The atomic electron affinity of niobium is 89 kJ/mol.

The atomic electron affinity of the molybdenum atom is 72 kJ/mol.

The atomic electron affinity of ruthenium is 101 kJ/mol.

Rhodium has an atomic electron affinity of 110 kJ/mol.

The atomic electron affinity of palladium is 54 kJ/mol.

The element silver has an atomic electron affinity of 126 kJ/mol.